DFT results

- Ge$_3$NaP$_3$ [Pmc2$_1$, orthorhombic]: DFT-HSE06 calculated E$_g$^dir 2.07 eV
- In$_2$O$_4$PbZr$_2$ [P$\bar{3}$m1, trigonal]: DFT-PBEsol total magnetic moment per atom 0.00 Bohr magnetons per atom
- Br$_3$KMn [Pnma, orthorhombic]: r²SCAN+U+rVV10 maximum altermagnetic splitting ΔE$_{max}$ 0.07 eV, average altermagnetic spin splitting 0.005 eV, energy by which the lowest altermagnetic ordering is favored over its best non-AM competitor 0.0 meV per magnetic atom
- matlockite-type BiIO: QSGW minimum direct band gap (QSGW) 3.26 eV [expt.: smallest direct gap = 1.94 eV (298 K, optical absorption)]
- LiAuSn [P63/mmc]: r²SCAN, from the optical spectrum ħω_p (Drude) 6.49 eV
- O$_6$SbTi$_2$Tl [R3, rhombohedral]: r²SCAN+rVV10 theoretical density 5.48 g/cm3, signed distance to the hull of all other phases (positive above) 17 meV atom⁻¹, cohesive energy 5.71 eV per atom
- In$_2$MgPd$_2$ [P$\bar{3}$m1, trigonal]: r²SCAN+rVV10, for the best-conducting or the mean polarisation (remark: above a zero of ε1 at 2.13 eV that is too damped to count) energy of the first plasmon for the polarisation of highest conductivity or averaged over polarisations 12.22 eV
- BeBr$_2$ [Pmc2$_1$, orthorhombic]: HSE06+D3 total magnetic moment per atom 0.00 Bohr magnetons per atom
- Na2CdZnP2 [P21/m]: DFT-HSE06 calculated band gap E$_g$ 1.30 eV
- wurtzite BP: GW (G0W0@PBE) calculated minimum vertical band gap 3.597 eV [expt.: BP (F-43m): smallest direct gap = 4.25 eV (film, photo- and electroreflectance)]
- FeSi-type RuSi: DFT-PBEsol isotropic Poisson ratio (VRH) 0.294, speed of sound (longitudinal, polycrystalline) 6.742 km/s, polycrystalline shear wave velocity 3.644 km/s, Debye characteristic temperature from elastic data 516.3 K
- wurtzite GaN [P6$_3$mc, hexagonal]: DFT-r2SCAN static ε$_r$ 9.9 [expt.: static permittivity = 9 (hexagonal, 298 K)]
- AsMn$_2$STl [I4mm, tetragonal]: DFT-r2SCAN mean atomic volume 23.1 Å3/atom
- α-Cl$_3$Ti, atomically thin sheet, 2 layers: PBE+D3(BJ) energy of cleavage 0.24 J m⁻²
- RuTa$_2$W [P4/mmm, tetragonal]: MACE-MPA-0 (machine-learned potential) (remark: without LO-TO splitting) maximum zone-center phonon frequency (no LO-TO splitting) 195 cm⁻¹
- As$_2$OSr$_4$ [I4/mmm, tetragonal]: DFT-r2SCAN m$_e$* 0.31 m₀
- CoO$_5$PV [C2/c, monoclinic]: r²SCAN+rVV10 maximum local magnetic moment 2.55 μ_B, spontaneous magnetization 0.13 T, E(lowest non-FM order) − E(FM) -28 meV per magnetic atom
- rocksalt CHf [Fm$\bar{3}$m, cubic], Ge incorporated on the C sublattice (GeC), 1 in 16: DFT-r2SCAN ΔE$_{sub}$ 3.54 eV
- Cr2SiB2 [Pmmn]: DFT-r2SCAN E$_{form}$ -0.29 eV per atom
- B$_4$CaCo$_4$La [P4/mmm, tetragonal]: DFT-r2SCAN total magnetic moment per atom 0.00 Bohr magnetons per atom
- CaCl2-type Br$_2$Ca [Pnnm, orthorhombic]: DFT-r2SCAN static ε$_r$ 6.8
- BaO$_8$PbW$_2$ [I$\bar{4}$, tetragonal]: DFT-PBEsol m$_h$* (harmonic average over directions) 2.815 m₀, Voigt–Reuss–Hill shear modulus 23.71 GPa, E$_{VRH}$ 63.77 GPa, highest Gamma-point phonon wavenumber of the calculated cell 910.4 cm⁻¹, alloy formation enthalpy from the I41/a parent compounds PbWO$_4$ and BaWO$_4$ 4.849 meV atom⁻¹, isotropic Poisson ratio (VRH) 0.345
- LaH [P63/mmc]: DFT-PBEsol ab-plane ρ × λ 13.51 10⁻¹⁶ Ω m², ρ$_{0λ}$ along c 14.26 10⁻¹⁶ Ω m²
- KLaTe2 [R-3m]: HSE06@PBE calculated band gap E$_g$ 2.17 eV
- Au$_3$RbS$_2$ [C2/m, monoclinic], -2.25% uniaxial strain along [010], other dimensions held: DFT-r2SCAN (remark: doubtful) m$_e$* 0.72 m₀
- cubic perovskite BaF$_3$Li: DFT-PBE total magnetic moment per atom 0.00 Bohr magnetons per atom
- CsZnF3 [Pm-3m]: PBE0 E$_{form}$ -2.62 eV per atom
- BaHN [Ibam, orthorhombic]: r²SCAN+rVV10 theoretical density 4.68 g/cm3, signed distance to the hull of all other phases (positive above) 17 meV atom⁻¹, cohesive energy 3.89 eV per atom
- Cs3NaPb8O18 [R-3m]: a learned potential, quasi-harmonic to first order, on a structure that the potential relaxed and DFT didn't average linear thermal expansion coefficient at room temperature (machine-learning potential) 14.6 ppm/K, mean Grüneisen constant at room temperature using a machine-learned force field 0.92, constant-volume temperature derivative of pressure at room temperature from a machine-learned force field 1.55 MPa/K, a-axis CTE at room temperature (MLIP) 8.2 ppm/K, MLIP-predicted axial thermal expansion coefficient α$_b$ at room temperature 8.2 ppm/K, α$_c$ (300 K, MLIP) 27.5 ppm/K
- AgBr$_2$Cs$_2$I [Pnma, orthorhombic]: HSEsol mean atomic volume 40.5 Å3/atom
- CrO$_5$V$_2$ [Cc, monoclinic]: DFT-r2SCAN theoretical density 4.83 g/cm3, signed distance to the hull of all other phases (positive above) 8 meV atom⁻¹, cohesive energy 5.97 eV per atom, density of states at the Fermi level 0.17 per eV per atom
- wurtzite Si$_{0.5}$Ge$_{0.5}$, -2.4% biaxial strain in the (0001) plane, other dimensions held: DFT-PBEsol calculated minimum vertical band gap 0.782 eV